We ran r2SCAN on holmium nickel carbide (HoNiC2) [Amm2, No. 38] and found that its cell volume per atom is 12 Å^3/atom. Experiment gives it a volume of 11.90 Å³/atom (diffraction).
When In and Mg on each other's sites in AgMg2InS4 [I-42m] (charge: 0) is calculated with r2SCAN, the energy required to interchange two atoms on nearby lattice sites is 0.35 eV.
When the (110) surface plane of MnCo3Ga2 intermetallic [Cmmm, No. 65] (top layer Co, then Ga, Co and Ga) is calculated with r2SCAN, the work function φ is 4.1 eV.
We ran r²SCAN+rVV10 on Fm-3m VN(100) on P-3m1 PtTe2(0001) and found that its ideal work of separation (W_sep) is 0.71 J/m2, its shortest distance across the interface is 2.87 Å and its work function difference (VN minus PtTe2) is -0.80 eV.
We ran r2SCAN on CaMg2BiN [P4/mmm] and found that its zz component of the Ca electric-field-gradient tensor in its principal axis system is -6.75 ×10²¹ V/m², its η of the EFG at Ca is 0.00, its magnitude of the Ca quadrupole coupling constant is 6.66 MHz, its highest-frequency Ca NQR line is 1.43 MHz, its zz component of the Mg electric-field-gradient tensor in its principal axis system is -4.01 ×10²¹ V/m² and its η of the EFG at Mg is 0.10.
We ran HSE06 on MoIrZn intermetallic [P4mm, No. 99] and found that its compression modulus is 202 GPa.
We ran r2SCAN on WCo2Pt intermetallic [Fm-3m, No. 225] and found that its site magnetic moment (max.) is 1.87 μ_B, its net magnetization is 0.00 T, its Fermi-level spin polarization magnitude is 0.00 % and its ferromagnetic stabilization energy relative to the lowest competing magnetic order is -91 meV per magnetic atom.
We ran r2SCAN on Ba7SrTi8O24 [I4mm] and found that its average QTAIM charge of Ba is 1.58 e, its average QTAIM charge of Sr is 1.64 e, its average QTAIM charge of Ti is 2.30 e and its average QTAIM charge of O is -1.29 e.
When Sr4LaTi5O15 [C2/m] is calculated with r²SCAN+U, the occupation n_5d per La atom is 1.1, the normalized first moment of the occupied La 5d projected density of states about E_F is -5.76 eV, the occupation n_4f per La atom is 0.2, the normalized first moment of the occupied La 4f projected density of states about E_F is -4.60 eV, the occupation n_3d per Ti atom is 2.0 and the normalized first moment of the occupied Ti 3d projected density of states about E_F is -6.03 eV.
When Fm-3m ZrC(100) on I4/mcm W2B(211) is calculated with r²SCAN+rVV10, the ideal work of separation (W_sep) is 3.47 J/m2, the shortest distance across the interface is 1.63 Å and the work function difference (ZrC minus W2B) is -0.79 eV.
When chalcopyrite copper aluminum selenide ([110] axis strained uniaxially by +0.75%) is calculated with PBEsol (remark: without LO-TO splitting), the ω_max(Γ) is 357 1/cm.
When chalcopyrite copper gallium ditelluride ([001] axis strained uniaxially by -0.75%) is calculated with HSE06, the average Poisson strain is 0.263 %.
When Cs2TlF5 [C2/m] is calculated with r2SCAN, the Bader volume averaged over Cs sites is 34.3 Å^3, the Bader volume averaged over Tl sites is 15.1 Å^3 and the Bader volume averaged over F sites is 16.5 Å^3.
We ran r²SCAN+U on cesium copper plutonium oxide (Cs2CuPu3O12) [P-1, No. 2] and found that its average QTAIM charge of Cs is 0.92 e, its average QTAIM charge of Cu is 1.34 e, its average QTAIM charge of Pu is 2.76 e and its average QTAIM charge of O is -0.95 e.
When gold indium telluride (AuInTe2) [Ibam, No. 72] (bands: hse06, direction: fastest, kelvin: 300, field: 100, length: 50, height: 0.3) is calculated with ensemble Monte Carlo (on r²SCAN's valleys corrected by HSE06, with an input set by hand) (remark: with an input chosen by hand, with imaginary phonons left out), the peak electron drift velocity is 0.69 10⁷ cm/s, the field required for 90% of maximum electron velocity is 8.3 kV/cm and the electron mobility parallel to the electric field (Monte Carlo) is 950 cm2/V·s.
We ran PBEsol+DMFT on W3CrB4 [Imm2] and found that its largest paramagnetic-state d-shell local moment at long times is 0.508 μ_B, its largest equal-time local magnetic moment of any d shell is 1.967 μ_B and its m*/m_band is 1.228.
We ran r²SCAN and r²SCAN+rVV10 on Ba2ZrSe2S2 [I4/mmm] and found that its static ε_r is 31.
We ran r²SCAN+rVV10 on cubic TiN (100) covered by hexagonal NiSb (10-11) and found that its ideal work of separation (W_sep) is 1.94 J/m2, its shortest distance across the interface is 1.86 Å and its work function difference (NiSb minus TiN) is 1.63 eV.
When magnesium arsenide (Mg4As3) [I-43d, No. 220] is calculated with HSE06, the theoretical energy band gap is 0.0 eV.
When ZrCoP [Pnma] is calculated with r2SCAN (remark: without LO-TO splitting), the ω_max(Γ) is 401 1/cm.
We ran PET-OMat-S (machine-learned potential) on RuCo3Ag intermetallic [R3m, No. 160] and found that its cell volume per atom is 13 Å^3/atom.
We ran r²SCAN+rVV10 on amorphous Hf86Zr14 oxide (remark: a learned potential made the glass) and found that its density ρ is 9.001 g/cm^3, its elastic modulus is 151.532 GPa, its ⟨CN_cation⟩ is 6.505, its avg. bond length is 2.110 Å and its energy of formation is -3.725 eV per atom.
We ran r2SCAN on Zr6SnBi2 intermetallic [P-62m, No. 189] and found that its occupation n_4d per Zr atom is 3.2, its normalized first moment of the occupied Zr 4d projected density of states about E_F is -1.85 eV, its occupation n_5s per Sn atom is 1.3, its normalized first moment of the occupied Sn 5s projected density of states about E_F is -8.45 eV, its occupation n_5p per Sn atom is 3.0 and its normalized first moment of the occupied Sn 5p projected density of states about E_F is -3.09 eV.
We ran PBEsol on beryllium zinc sulfide (BeZn3S4) [P-43m, No. 215] and found that its ΔE_f is -0.9 eV per atom.
When LaDy3S6 [P21/m] is calculated with r2SCAN, the electron density-of-states effective mass is 0.81 m₀, the CB effective density of states at 300 K is 1.8e+19 per cm³, the splitting between the lowest and second-lowest conduction bands is 0.61 eV, the hole effective mass m_h* is 0.68 m₀, the density of states effective mass of holes is 0.84 m₀ and the effective DOS N_v (T = 300 K) is 1.9e+19 per cm³.
When the interface between CoZn13 and 3C-SiC (100) is calculated with r2SCAN, the interfacial energy σ is 1.87 J/m2.
When Hf6CoBi2 intermetallic [P-62m, No. 189] is calculated with r2SCAN, the Fermi-level DOS projected onto Hf 5d orbitals (per eV per Hf atom) is 0.63, the Fermi-level DOS projected onto Co 3d orbitals (per eV per Co atom) is 0.73, the Fermi-level DOS projected onto Bi 6s orbitals (per eV per Bi atom) is 0.004 and the Fermi-level DOS projected onto Bi 6p orbitals (per eV per Bi atom) is 0.043.
When HfAu2 intermetallic [I4/mmm, No. 139] is calculated with r2SCAN, the theoretical energy band gap is 0.0 eV.
When lutetium rhodium boride (LuRh3B2) [P6/mmm, No. 191] is calculated with PET-MAD-S 1.6 (machine-learned potential), the minimum optical phonon frequency ω_min at the Γ point (imaginary modes negative) is 69.78 1/cm.
When La3 N5 O2 Ta2 [I4/mmm, No. 139] is calculated with r2SCAN, the shear modulus of elasticity is 99.7 GPa, the Young's modulus E is 257 GPa, the Poisson ratio (ν) is 0.29, the density ρ is 8.55 g/cm^3, the bulk modulus of elasticity is 203 GPa and the universal elastic anisotropy (A_U) is 0.03.
When strontium magnesium zirconium nitride (SrMgZr2N4) [R-3m, No. 166] is calculated with r2SCAN, the shear modulus of elasticity is 120 GPa and the Young's modulus E is 293 GPa.
When B1 K1 Se2 [R-3c, No. 167] is calculated with r²SCAN+rVV10, the shortest B–Se distance is 1.91 Å and the shortest K–Se distance is 3.32 Å.